Laboratory data

By experiment, one obtains for Mg2V2O7 (P-1, polycrystal) a static permittivity of 10.5.